Compound	Space group	Case	Theory	Result	measured
tetragonal MgNi4P2	P42/mnm	neutral antisite Ni on the Mg sublattice, 28-atom cell, from the pure elements	DFT (r2SCAN)	formation energy 1.39 eV	-
C16H13NO5S2Se	P21	-	hybrid DFT (HSE06)	calculated band gap 3.72 eV	-
chalcopyrite LiInTe2	I-42d	-	r2SCAN+rVV10	bulk modulus 28 GPa	-
orthorhombic Rb4HCl3	Cmmm	at 6 GPa	DFT (PBEsol)	mean electronic relative permittivity 2.772; long-wavelength refractive index (mean over directions) 1.665	-
PdCu6	R-3m	-	DFT (r2SCAN)	permittivity at 633 nm (ε1) -12; permittivity at 633 nm (ε2) 12	-
RhCo4Ga5	P4/mmm	-	DFT (PBEsol)	density of states within about 0.2 eV of the Fermi level 0.531 states/eV per atom; spin polarisation near the Fermi level 21.82 %; shear modulus (Hill average) 73.88 GPa; Young's modulus (Hill average) 197.6 GPa; elastic constant C11 246.6 GPa; elastic constant C12 190.8 GPa	-
tetragonal SrLu2S2H4	I4/mmm	-	DFT (PBEsol)	volume 14.1 Å³/atom	-
orthorhombic MgIrRuCoC	Pmm2	2 + 2 superlattice	DFT (r2SCAN)	density of states within about 0.4 eV of the Fermi level 0.649 states/eV per atom	-
orthorhombic La7Co2In3	Cmmm	-	DFT (r2SCAN)	reflectance (450 nm) 54 %; reflectance (550 nm) 54 %; reflectance (633 nm) 54 %; reflectance (650 nm) 55 %	-
tetragonal CaLa4Se5	I4/m	-	r2SCAN+rVV10	reflectance (450 nm) 10 %; reflectance (550 nm) 22 %; reflectance (633 nm) 20 %; reflectance (650 nm) 25 %	-
Rb4OBr2	I4/mmm	-	hybrid DFT (HSE06)	lattice constant a 5.482 Å; lattice constant c 17.38 Å; density 3.292 g/cm³; mean distance to the nearest neighbour 2.941 Å; shortest distance between two atoms 2.679 Å	a = 5.444, c = 17.25 Å (diffraction)
monoclinic GdY3(PO4)4	Cm	-	DFT (r2SCAN)	volume 12.1 Å³/atom	-